Calculated properties

NiCaF6 (R-3), +1.5% strain applied along the [1-100] axis
functional: DFT (r2SCAN)
lattice constant c: 13.94 Å
density: 3.434 g/cm³
mean distance to the nearest neighbour: 1.837 Å
shortest distance from Ni to its first shell of neighbours: 1.772 Å
longest distance from Ni to its first shell of neighbours: 1.773 Å
mean transverse strain: -0.419 %

niobium(II) sulfide (NbS) (P-6m2), (10-10) in-plane biaxial strain of -2%
functional: DFT (r2SCAN)
lattice constant c: 3.248 Å
density: 6.794 g/cm³
mean distance to the nearest neighbour: 2.497 Å
shortest distance from S to its first shell of neighbours: 2.497 Å
longest distance from S to its first shell of neighbours: 2.512 Å
strain normal to the (10-10) plane: 1.724 %
observed: unstrained NbS (WC type, P-6m2): a = 3.32, c = 3.23 Å (S-poor, in equilibrium with Nb, X-ray powder diffraction)

ZnLaCa (I4mm), +1.6% strain applied along the [100] axis
functional: DFT (r2SCAN)
lattice constant c: 13.61 Å
density: 4.374 g/cm³
mean distance to the nearest neighbour: 3.180 Å
shortest distance from Zn to its first shell of neighbours: 3.178 Å
longest distance from Zn to its first shell of neighbours: 3.185 Å
mean transverse strain: -0.384 %

C40 TiSi2 (P6222), -1% biaxial strain in the (10-10) plane
functional: DFT (r2SCAN)
lattice constant c: 6.497 Å
density: 4.191 g/cm³
mean distance to the nearest neighbour: 2.543 Å
shortest distance from Si to its first shell of neighbours: 2.532 Å
longest distance from Si to its first shell of neighbours: 2.772 Å
strain normal to the (10-10) plane: 0.290 %
observed: TiSi2 (P6422): a = 4.71, c = 6.53 Å (film, convergent-beam electron diffraction with pattern matching); unstrained TiSi2 (orthorhombic, Fddd): density = 4.13 g/cm³ (X-ray density)

NaBrCl2 (R-3m)
functional: DFT (PBEsol)
remark: doubtful
lattice constant c: 11.59 Å

Mo3Se2Te4 (P3m1)
functional: r²SCAN+rVV10
remark: doubtful: two programs disagree under rVV10
lattice constant c: 21.42 Å

V2TaGe2 (P4/mbm), -1% strain applied along the [100] axis
functional: DFT (r2SCAN)
lattice constant c: 3.279 Å
density: 9.584 g/cm³
mean distance to the nearest neighbour: 2.538 Å
shortest distance from Ta to its first shell of neighbours: 2.616 Å
longest distance from Ta to its first shell of neighbours: 2.638 Å
mean transverse strain: 0.660 %

RhLiSe2 (P-3m1), under 4 GPa pressure
functional: DFT (PBEsol)
remark: doubtful
lattice constant c: 5.475 Å

Rh2TiSn (I4/mmm)
functional: DFT (PBEsol)
lattice constant c: 7.310 Å

MgGeN2 (R3m), +2% biaxial strain in the (10-10) plane
functional: DFT (r2SCAN)
lattice constant c: 16.48 Å
density: 4.232 g/cm³
mean distance to the nearest neighbour: 1.879 Å
shortest distance from Ge to its first shell of neighbours: 1.766 Å
longest distance from Ge to its first shell of neighbours: 1.766 Å
strain normal to the (10-10) plane: -1.219 %
observed: unstrained MgGeN2 (Pna21): density = 4.41 g/cm³ (X-ray density, X-ray powder diffraction)

tetragonal tungstic oxide (P4/nmm), (100) in-plane biaxial strain of -3.6%
functional: hybrid DFT (HSE06)
lattice constant c: 3.836 Å
observed: unstrained WO3 (P4/nmm): a = 5.303, c = 3.935 Å (diffraction)

ferroelectric lithium metatantalate, (10-10) in-plane biaxial strain of -1.6%
functional: DFT (r2SCAN)
lattice constant c: 13.58 Å
density: 7.622 g/cm³
mean distance to the nearest neighbour: 1.923 Å
shortest distance from O to its first shell of neighbours: 1.901 Å
longest distance from O to its first shell of neighbours: 2.283 Å
strain normal to the (10-10) plane: 0.985 %
observed: unstrained LiTaO3 (R3c): c = 13.784 Å (298 K); unstrained LiTaO3 (trigonal, R3c): density = 7.45 g/cm³ (single crystal, 298 K)